Computed values

When Mo3Mn2O8 [P6_3mc, no. 186] is calculated with PBE+U (remark: it relaxed far from the starting structure), the spin magnetic moment of Mn is 4.25 μ_B and the spin magnetic moment of Mo is 1.13 μ_B. In experiments on it, the ordered moment is 4.2 μB (for Mn, 2 K, neutron powder diffraction). We ran r²SCAN0 on manganese metasilicate clinopyroxene and found that its spin magnetic moment of Mn is 4.26 μ_B.